Simulation summary

We ran r2SCAN+U on MgMnCm₂O₆ (space group No. 14) and found that its electric field gradient (EFG) Vzz at magnesium nuclei is -0.174 ×10²¹ V/m², its ηQ(Mg) is 0.64, its Mg NQCC (absolute value) is 0.839 MHz, its Mg NQR frequency ν_NQR (highest line) is 0.236 MHz, its electric field gradient (EFG) Vzz at manganese nuclei is 0.69 ×10²¹ V/m² and its ηQ(Mn) is 0.45.
When P63/mcm Sc5Si3(10-10) on Ia-3 Sc2O3(110) is calculated with r2SCAN+rVV10 with HSE06 band edges (remark: this method failed a lab check: a barrier's change between two metals on one substrate), the n-type barrier height is 1.04 eV and the p-type barrier height is 4.64 eV.
When NaGaW₂O₈ (space group No. 164) is calculated with HSE06, the enthalpy of formation is -2.1 eV/atom.
We ran r2SCAN on Ti₅Ge (space group No. 65) and found that its NN Ti–Ge separation is 2.75 angstrom and its Ti–Ti nearest-neighbor distance is 2.75 angstrom.
When Sr₆Te₅Se (space group No. 12) is calculated with r2SCAN+rVV10, the distance to the convex hull is 11 meV/atom, the cohesive energy Ec is 4.33 eV/atom, the ρ_calc is 4.79 g/cm^3 and the SOC-corrected formation energy is -2.080 eV/atom.
We ran r2SCAN on BaV₂PdO₈ (space group No. 147) (-2% biaxial strain in the (11-20) plane) and found that its lowest zone-center optical phonon frequency (negative if imaginary) is 84.75 cm⁻¹, its ε∞ (isotropic average) is 5.316 and its directionally averaged long-wavelength refractive index is 2.306.
We ran HSE06 on Ca4N2ClF (space group R-3m) and found that its calculated min. direct gap is 3.32 eV and its calculated electronic band gap Eg with SOC included is 3.32 eV.
When KInTe2 (space group I4/mcm) is calculated with r2SCAN+rVV10, the V/N is 34 Å^3/atom. When it is measured, the volume is 33.78 Å³/atom (296 K, diffraction).
When Ag₂CuMnO₄ (space group No. 10) is calculated with r2SCAN+U, the maximum sphere-projected spin moment is 2.64 μ_B.
We ran r2SCAN on Sr₃Au₉Ga₂ (space group No. 71) and found that its electric field gradient (EFG) Vzz at gallium nuclei is -7.38 ×10²¹ V/m², its ηQ(Ga) is 0.57, its Ga NQCC (absolute value) is 30.5 MHz and its Ga NQR frequency ν_NQR (highest line) is 16.1 MHz.
When Ti₄TaC₄ (space group No. 12) is calculated with r2SCAN, the G-modulus is 165 GPa and the Young modulus is 398 GPa.
When MgHf₅Co₆ (space group No. 71) is calculated with r2SCAN, the Hf-projected spin moment magnitude from a calculation with spin-orbit coupling is 0.22 μ_B, the Co-projected spin moment magnitude from a calculation with spin-orbit coupling is 1.22 μ_B and the total spin mag. moment incl. SO coupling is 4.22 μB per formula unit.
When Hf₆Al₂N (space group No. 225) is calculated with PBEsol with spin–orbit coupling, the temperature coefficient of resistivity at room temperature is 0.36 % per K, the resistivity ρ at T = 77 K is 38 μΩ·cm, the 8 nm wire resistivity at room temperature along the best of three axes is 230 μΩ·cm, the 300 K current-weighted mean free path of conduction electrons is 1.4 nm, the Drude relaxation time at room temperature is 5.2 fs and the electronic heat conductivity λe at room temperature by the Wiedemann–Franz–Lorenz law is 3.6 W/(m K).
We ran r2SCAN with spin–orbit coupling on MnAg4Au4 (space group I4/mmm) and found that its magnetocrystalline anisotropy energy per unit volume is 0.31 MJ/m³ and its magnetic anisotropy energy (MAE) is 0.30 meV per magnetic atom.
We ran r2SCAN on NbCr₂ (space group No. 194) and found that its mean Bader basin volume V_Bader of Nb is 14.9 Å^3 and its mean Bader basin volume V_Bader of Cr is 13.3 Å^3.
We ran HSE06+D3 on CdAt₂ (space group No. 166) (at 1 GPa) and found that its a-axis lattice constant is 4.320 angstrom, its cell length c is 20.83 angstrom, its ρ_calc is 7.879 g/cm^3, its average nearest-neighbor distance ⟨dNN⟩ is 3.063 angstrom, its d_min(Cd–first shell) is 3.063 angstrom and its d_max from Cd to its first coordination shell is 3.063 angstrom.
We ran r2SCAN on SrPdCuZn₂ (space group No. 44) and found that its C44 is 17.0 GPa, its C55 is 14.0 GPa and its C66 is 10.8 GPa.
We ran r2SCAN on Cu₃SbS₂ (space group No. 12) and found that its DOS at EF is 0.51 per eV per atom.
We ran r2SCAN on CoS2 (space group C2/m) and found that its worst-axis ρ0λ is 175 ×10⁻¹⁶ Ω m².
When Ti₅VC₃N₃ (space group No. 156) is calculated with PET-MAD-S 1.6 (machine-learned potential), the lowest zone-center optical phonon frequency (negative if imaginary) is 120.0 cm⁻¹.
When CsK2CeI6 (space group R3) is calculated with r2SCAN+U shifted to the HSE06 gap, the long-wavelength index of refraction is 1.65, the ε_inf is 2.73, the real part of the complex refractive index at 589 nm is 1.68, the zero-frequency electronic birefringence Δn(0) is 0.002, the Δn at 589 nm is 0.002 and the reciprocal dispersive power is 36.
We ran optPBE-vdW on BaGaSi (space group No. 47) and found that its density of states within about 0.2 eV of the Fermi energy is 0.492 states/eV per atom.
We ran PBEsol on W₄Cu₃ (space group No. 191) and found that its bulk modulus B0 is 270 GPa.
When electron carriers in double perovskite Ca₂TiSiO₆ is calculated with r2SCAN with spin–orbit coupling, the maximum PF/τ at room temperature is 25 ×10¹⁰ W/(m K² s), the maximum PF/τ at 600 K is 58 ×10¹⁰ W/(m K² s) and the maximum PF/τ at 900 K is 77 ×10¹⁰ W/(m K² s).